{"compound": "RbPbLaCl6", "space_group": "P-31c", "method": "HSE06 hybrid DFT", "calculated E_gap [eV]": 5.72}
{"compound": "GaZnF5", "space_group": "Immm", "system": "+3% uniaxial strain along [100], other dimensions held", "method": "HSE06+BSE", "binding energy of the lowest zero-momentum exciton [eV]": 1.246, "refractive index at λ = 589 nm from the Bethe–Salpeter equation": 1.535}
{"compound": "NiAs2O", "space_group": "P2_1/m", "method": "r2SCAN meta-GGA", "Ni 3d PDOS per atom integrated over occupied states": 8.3, "band center ε_3d − EF of occupied Ni states [eV]": -2.55, "As 4s PDOS per atom integrated over occupied states": 1.8, "band center ε_4s − EF of occupied As states [eV]": -11.19, "As 4p PDOS per atom integrated over occupied states": 3.0, "band center ε_4p − EF of occupied As states [eV]": -3.76}
{"compound": "PbLiF3", "space_group": "R3m", "method": "PET-MAD-S 1.6 (machine-learned potential)", "c11 [GPa]": 99.39, "c12 [GPa]": 32.46, "c13 [GPa]": 13.61, "c33 [GPa]": 76.93, "c44 [GPa]": -0.35}
{"compound": "Ti2AlC MAX phase", "space_group": "P63/mmc", "method": "r2SCAN meta-GGA", "unit cell dimension a [Å]": 3.055, "c lattice constant [Å]": 13.71, "calculated density [g cm⁻³]": 4.037, "mean NN distance [Å]": 2.299, "experimental value": "a = 3.063, c = 13.645 Å (powder, X-ray diffraction), density 4.1 g/cm³ (211 MAX phase)"}
{"compound": "Al11MgLaO19", "space_group": "P6_3mc", "method": "r2SCAN meta-GGA", "remark": "without LO-TO splitting", "highest phonon wavenumber at q = 0 (without LO–TO splitting) [1/cm]": 888}
{"compound": "Ca3ZrRh4", "space_group": "P4/mmm", "method": "r2SCAN meta-GGA", "mean imaginary dielectric constant ε₂ due to interband transitions at wavelengths of 800 to 2500 nm": 37}
{"compound": "3R beta-CuSCN", "method": "r2SCAN meta-GGA", "remark": "signs depend on the cell's orientation", "e15 coefficient [C/m²]": 0.02, "e22 coefficient [C/m²]": 0.05, "e31 coefficient [C/m²]": -0.04, "e33 coefficient [C/m²]": -0.07}